Computed values

MAX-phase niobium gallium carbide by PET-MAD-S 1.6 (machine-learned potential) => volume 14.5 Å3/atom
RbHPO3F (space group P21/c) by r2SCAN => volume 15.2 Å3/atom; vs measured: volume 15.12 Å³/atom (diffraction)
AuScSb₂ (space group P4/nmm, no. 129) by r2SCAN => volume 22.5 Å3/atom
Ga₄InAs₂Sb₃ (space group Imm2, no. 44) by r2SCAN => volume 27.5 Å3/atom